Calculated properties

Compound; Symmetry; Case; Functional; Volume [Å³ per atom]; lab value
La2IrAu3Al4; P-4m2; -; r2SCAN meta-GGA; 20.2; -
LaPd2SnP; P4/nmm; -; r2SCAN meta-GGA; 20.0; -
La3Zn4Al2; C2/m; -; r2SCAN meta-GGA; 23.6; -
Ca₅Mg₄; #139; -; r2SCAN meta-GGA; 32.2; -
zinc metagermanate; #51; -; r2SCAN meta-GGA; 11.8; -
arsenic monosulfide; #225; P = 4.5 GPa; r2SCAN+D3(BJ); 17.6; AsS (P21/c) at ambient pressure: volume 24.96 Å³/atom (293 K, diffraction)
ordered Rb₀.₅Li₀.₅SmS₂; #63; -; r2SCAN+rVV10; 24.8; -
magnesium silicon arsenide; #33; -; DFT (PBEsol); 23.4; -